1. orthorhombic lead dibromide: DD-r2SCANH calculated smallest direct gap 4.661 eV; vs lab value: optical gap 3.93 eV (8 K, two-photon excitation spectroscopy)